formula	space group	system	experiment	functional	result
Sr7Zr(BO3)6	No. 148	Cr-for-Zr substitution	-	r2SCAN with HSE06 band edges	(-/2-) charge transition level above the VBM 5.15 eV; (-/2-) charge transition level below the CBM 0.71 eV
Fe2CuAl2	No. 166	-	-	DFT (r2SCAN)	Drude plasma energy ħΩ_p 3.29 eV; RMS Fermi velocity 3.80 ×10⁵ m/s; product of resistivity and mean free path 19.2 ×10⁻¹⁶ Ω m²; lowest free-carrier plasma energy 1.97 eV; ħω_p (max) 3.78 eV; resistivity × MFP along the best axis 15.1 ×10⁻¹⁶ Ω m²
Rh2CrAl	No. 225	-	-	r2SCAN with spin–orbit coupling	orbital contribution to the Rh magnetic moment with spins oriented along [0.49 0.49 1] -0.004 μB; Rh orbital moment for magnetization along [1 −1 0] -0.004 μB
SrCa8Sb6(11-23) surface	No. 148	terminated by 3 Ca over 3 Sb	-	r2SCAN+rVV10	half the trace of the surface stress tensor (tensile positive) 0.7 N/m
β-mercury(II) sulfide	No. 216	+1.2% [110] uniaxial strain	unstrained HgS (F-43m): volume = 25.05 Å³/atom (diffraction)	AM05	cell volume per atom 26.3 Å^3/atom
Zr6C2N	-	(101) surface slab, approximately 10 Å in thickness, {301}-oriented in the parent tetragonal frame, germanium in place of the outermost carbon	-	WC	near-Fermi-level density of states (DOS, window half-width ≈ 0.2 eV) 0.914 states/eV per atom
Ba3CaSb2O9	No. 164	-	-	DFT (r2SCAN)	distance to the convex hull 7 meV/atom; crystal binding energy relative to isolated atoms 5.17 eV/atom; calculated density 6.37 g/cm³; formation energy per atom including spin-orbit coupling -2.575 eV/atom
CaGaGe	No. 194	-	-	DFT (r2SCAN)	Drude plasma energy ħΩ_p 2.28 eV; RMS Fermi velocity 4.19 ×10⁵ m/s; product of resistivity and mean free path 45.1 ×10⁻¹⁶ Ω m²; lowest free-carrier plasma energy 1.82 eV; ħω_p (max) 2.99 eV; resistivity × MFP along the best axis 28.2 ×10⁻¹⁶ Ω m²
Cs2CaI4	No. 139	-	-	DFT (r2SCAN)	net magnetic moment μ 0.00 μB/atom
Sr3MnTi2O9	P-3m1	-	-	r2SCAN+U	average on-site IFC (Sr) 107 N/m; average on-site IFC (Mn) 429 N/m; average on-site IFC (Ti) 325 N/m; average on-site IFC (O) 185 N/m
BaHfN2	No. 129	-	band gap = 2.17 eV (polycrystal, optical absorption edge)	hybrid DFT (HSE06)	calculated band-gap energy 2.28 eV
Mn7Sb10O18Br8	No. 2	-	-	r2SCAN+U+rVV10	distance to the convex hull 0.0 meV/atom; calculated density 5.05 g/cm³; formation energy per atom including spin-orbit coupling -1.532 eV/atom
Sc2Si2O7 (010)/BeO (10-10) junction	-	-	-	r2SCAN+rVV10	ideal work of separation (W_sep) 1.46 J/m2; minimum atom–atom distance between film and substrate 1.67 Å; dipole-induced potential shift at the interface -1.58 eV
CdMnSe2	Cm	-1.6% biaxial strain in the (001) plane	-	PBE0	calculated band-gap energy 2.82 eV
Ag2CdGeS4	No. 31	N-for-S substitution, Wyck. 2a, frac. coords. 0 0.38 0.87	-	DD-RSH-CAM	(+/0) charge transition level above the VBM 0.40 eV; (+/0) charge transition level below the CBM 1.88 eV; (0/-) charge transition level above the VBM 1.06 eV; (0/-) charge transition level below the CBM 1.21 eV
Cs2PdBr4Cl2	I4/mmm	-	-	hybrid DFT (HSE06)	calculated band-gap energy 1.36 eV
NbMn2B4	Immm	-	-	DFT (r2SCAN)	elastic constant C44 212 GPa; elastic constant C55 206 GPa; elastic constant C66 233 GPa
BaNb4O6 (001)/WC (11-20) junction, lattice match 3	-	-	-	r2SCAN+rVV10	ideal work of separation (W_sep) 2.04 J/m2; minimum atom–atom distance between film and substrate 2.10 Å; contact potential difference Φ(BaNb4O6) − Φ(WC) -1.78 eV
Cs2PdSe8	No. 142	-	-	hybrid DFT (HSE06)	heat of formation -0.59 eV/atom
P-43m Cu3NbS4(100) on P42/nmc Zn3P2(001)	-	-	-	r2SCAN+rVV10	minimum atom–atom distance between film and substrate 2.26 Å
CuAl2Cr3Se8	No. 160	T = 600 K	-	DFT (r2SCAN)	third-order force as a percentage of the second-order force for classical thermal displacements 25; Γ_4ph as a percentage of Γ_total for heat-carrying phonons 11; 100 × κ_C/(κ_P + κ_C) 6
Ti3VC4	No. 65	-	-	DFT (r2SCAN)	superconducting transition temperature for μ* = 0.10 4.7 K; superconducting transition temperature for μ* = 0.16 1.4 K
SrPt3As	No. 99	-	-	DFT (r2SCAN)	net magnetic moment μ 0.00 μB/atom
Ca4Cu	No. 12	-	-	DFT (r2SCAN)	product of resistivity and electron mean free path along the least favourable axis 24.5 ×10⁻¹⁶ Ω m²